Computed values

Crystal, Space group, Case, experiment, Functional, Result
Au3Rh2Hf3, No. 189, -, -, DFT (r2SCAN), ΔE_hull 34 meV atom⁻¹; energy of cohesion 5.77 eV atom⁻¹; electronic DOS g(E_F) 0.52 per eV per atom; γ_band 9.84 mJ/(mol K²); ρ 15.32 g/cc; formation enthalpy with spin-orbit coupling -0.757 eV atom⁻¹
LiAsSe2, Cc, -, -, DFT (r2SCAN), vibrational entropy S_vib at T = 50 K 21.2 J/(mol K); vibrational entropy S_vib at T = 100 K 56.8 J/(mol K); vibrational entropy S_vib at T = 200 K 112.0 J/(mol K); vibrational entropy S_vib at T = 298 K 148.8 J/(mol K); vibrational entropy S_vib at T = 600 K 216.4 J/(mol K); vibrational entropy S_vib at T = 1000 K 266.8 J/(mol K)
CaRhGeN, P4/nmm, -, -, PBEsol+DMFT, electronic specific heat coefficient C_el/T 1.524 mJ/(mol K²)
Al3ZnO5, No. 14, -, -, "PET-MAD, harmonic, at constant volume, on a structure that the potential relaxed and DFT didn't", MLIP harmonic C_V(298 K) 152.1 J/(mol K)
TiCoO3, No. 148, -, "standard entropy 94.4 J/(mol K) (polycrystal, 298.15 K, heat-pulse calorimetry)", r²SCAN+U, vibrational entropy S_vib at T = 50 K 3.0 J/(mol K); vibrational entropy S_vib at T = 100 K 16.0 J/(mol K); vibrational entropy S_vib at T = 200 K 52.5 J/(mol K); vibrational entropy S_vib at T = 298 K 86.0 J/(mol K); vibrational entropy S_vib at T = 600 K 161.0 J/(mol K); vibrational entropy S_vib at T = 1000 K 221.5 J/(mol K)
Ga3Cu3Pd, No. 176, -, -, DFT (r2SCAN), ΔE_hull 61 meV atom⁻¹; energy of cohesion 3.68 eV atom⁻¹; electronic DOS g(E_F) 0.23 per eV per atom; γ_band 3.85 mJ/(mol K²); ρ 8.92 g/cc
RuSi, No. 62, on the lattice of PtSi, -, PBEsol+DMFT, electronic specific heat coefficient C_el/T 5.080 mJ/(mol K²)
NiWTa, No. 46, -, -, PBEsol+DMFT, electronic specific heat coefficient C_el/T 5.310 mJ/(mol K²)
Ga3YCe, No. 63, -, -, DFT (r2SCAN), ΔE_hull 0.0 meV atom⁻¹; energy of cohesion 4.07 eV atom⁻¹; electronic DOS g(E_F) 0.56 per eV per atom; γ_band 6.60 mJ/(mol K²); ρ 6.24 g/cc
BiAgCa, No. 62, -, -, r²SCAN+rVV10, ΔE_hull 10 meV atom⁻¹; energy of cohesion 3.28 eV atom⁻¹; electronic DOS g(E_F) 0.004 per eV per atom; γ_band 0.03 mJ/(mol K²); ρ 7.57 g/cc; formation enthalpy with spin-orbit coupling -0.618 eV atom⁻¹
LaCO, No. 12, -, -, DFT (r2SCAN), vibrational entropy S_vib at T = 50 K 5.1 J/(mol K); vibrational entropy S_vib at T = 100 K 19.5 J/(mol K); vibrational entropy S_vib at T = 200 K 49.8 J/(mol K); vibrational entropy S_vib at T = 298 K 72.9 J/(mol K); vibrational entropy S_vib at T = 600 K 119.1 J/(mol K); vibrational entropy S_vib at T = 1000 K 155.1 J/(mol K)
Pt2LaCa2, No. 11, -, -, DFT (r2SCAN), ΔE_hull 28 meV atom⁻¹; energy of cohesion 4.86 eV atom⁻¹; electronic DOS g(E_F) 0.50 per eV per atom; γ_band 5.85 mJ/(mol K²); ρ 7.26 g/cc; formation enthalpy with spin-orbit coupling -0.933 eV atom⁻¹
Ni12Fe17, No. 217, -, -, DFT (r2SCAN), ΔE_hull 78 meV atom⁻¹; energy of cohesion 4.67 eV atom⁻¹; electronic DOS g(E_F) 0.72 per eV per atom; γ_band 49.6 mJ/(mol K²); ρ 8.23 g/cc
Sn3Rh9Y3B2, No. 189, -, -, DFT (r2SCAN), ΔE_hull 0.0 meV atom⁻¹; energy of cohesion 5.70 eV atom⁻¹; electronic DOS g(E_F) 0.31 per eV per atom; γ_band 12.2 mJ/(mol K²); ρ 9.68 g/cc; formation enthalpy with spin-orbit coupling -0.789 eV atom⁻¹
NbLa6O12, No. 148, -, -, DFT (r2SCAN), vibrational entropy S_vib at T = 50 K 42 J/(mol K); vibrational entropy S_vib at T = 100 K 141 J/(mol K); vibrational entropy S_vib at T = 200 K 334 J/(mol K); vibrational entropy S_vib at T = 298 K 488 J/(mol K); vibrational entropy S_vib at T = 600 K 792 J/(mol K); vibrational entropy S_vib at T = 1000 K 1028 J/(mol K)
Al3Fe4Si, No. 123, -, -, PBEsol+DMFT, electronic specific heat coefficient C_el/T 34.560 mJ/(mol K²)